Simulation summary

1. NaAsSe2 [Cc, monoclinic]: hybrid DFT (HSE06) calculated Eg 1.8 eV; vs experiment: NaAsSe2 (Pc): optical gap 1.87 eV (roughly, from a Tauc plot that assumes a direct gap, at room temperature, by diffuse reflectance, on a powder)
2. cubic BaF2 [Fm-3m, cubic], +1.5% uniaxial strain along [110]: MS2 calculated Eg 7.2 eV; vs experiment: unstrained BaF2 (Fm-3m): band gap 10.6 eV (probably a direct gap, at 298 K, by two-photon absorption)